First-principles data

trigonal Co2 Cu2 In3 Sb3 (P3m1)
functional: optPBE-vdW
average DOS within approximately ±0.2 eV of the Fermi level: 0.549 states/eV per atom

tetragonal Cr4 Ta5 (I4/mmm)
functional: r2SCAN
theoretical density: 13.60 g/cm^3
avg. NN distance r_NN: 2.624 Å
unit-cell edge length a: 9.373 Å
c: 3.094 Å
mean distance between the chromium site and the 8 closest atoms: 2.647 Å

Hf3Sn2S8 (C2/m), (100) surface, ending in Sn over 4 S
functional: r2SCAN
outward shift δz of outer Sn atoms with respect to mid-slab: -0.18 Å

AlGaSb (Al content 37.5%)–AlGaSb (Al content 62.5%) heterointerface, (001) orientation, at the in-plane lattice constant of Al₀.₃₇₅Ga₀.₆₂₅Sb
functional: HSE06 + SOC
CBO (Al₀.₆₂₅Ga₀.₃₇₅Sb relative to Al₀.₃₇₅Ga₀.₆₂₅Sb): 0.148 eV
VBO (Al₀.₃₇₅Ga₀.₆₂₅Sb relative to Al₀.₆₂₅Ga₀.₃₇₅Sb): 0.112 eV
theoretical energy gap of Al₀.₃₇₅Ga₀.₆₂₅Sb: 1.048 eV
theoretical energy gap of Al₀.₆₂₅Ga₀.₃₇₅Sb: 1.308 eV

orthorhombic Ca2 N2 Si1 (Cmce)
functional: r2SCAN
atomic volume: 15 Å³ per atom

Cu2CdO4 (I41/amd)
functional: r2SCAN + SOC
remark: The undoped crystal's own electrons and holes change the coefficient by 10 μV/K or more up to 10¹⁹ per cm³ at 600 K and up to 10²⁰ at 900 K, and the second set's often at heavier doping and lower temperature too. Those values, of which some even have their sign reversed, hang on the gap, and on giving electrons and holes the same relaxation time. r2SCAN usually makes a gap too narrow. HSE06 gives these bands a gap of 2.40 eV
undoped electrical conductivity over relaxation time at 600 K: 0.012 ×10¹⁸ per Ω m s
undoped electrical conductivity over relaxation time at 900 K: 0.27 ×10¹⁸ per Ω m s

monoclinic Fe6 H1 Si6 (P2₁)
functional: r2SCAN
K_0: 220 GPa

SrZn2O3 (Immm), electrons
functional: r2SCAN + SOC
maximum power factor per unit relaxation time (PF/τ) at room temperature: 2.3 ×10¹⁰ W/(m K² s)
maximum power factor per unit relaxation time (PF/τ) at 600 K: 6.2 ×10¹⁰ W/(m K² s)
maximum power factor per unit relaxation time (PF/τ) at 900 K: 11 ×10¹⁰ W/(m K² s)

monoclinic Cu5 Zn2 (C2/c)
functional: r2SCAN
plasma frequency ω_p: 7.94 eV
Fermi velocity v_F (rms): 10.7 ×10⁵ m/s
λ × ρ_0: 8.73 ×10⁻¹⁶ Ω m²
lowest Drude plasma frequency: 6.85 eV
ħω_p (max): 8.83 eV
resistivity × MFP along the best axis: 7.17 ×10⁻¹⁶ Ω m²

cubic La1 Mg4 Y1 (F4̄3m), under biaxial strain of -3% in the (110) plane
functional: r2SCAN
lowest optical phonon frequency at Γ (imaginary shown as negative): 72.54 1/cm

orthorhombic Ba4 O10 Ru3 (Cmce)
functional: HSE06
average DOS within approximately ±0.4 eV of the Fermi level: 0.031 states/eV per atom
spin polarization near the Fermi level: -98.33 %
highest spin magnetic moment among all atomic sites: 1.239 μ_B
experiment: ordered moment = 1 μB (for Ru, neutron powder diffraction)

orthorhombic Cs2 Na1 Sb2 Tl1 (Ibam)
functional: r2SCAN+rVV10
theoretical smallest same-k valence-to-conduction gap with SOC: 0.36 eV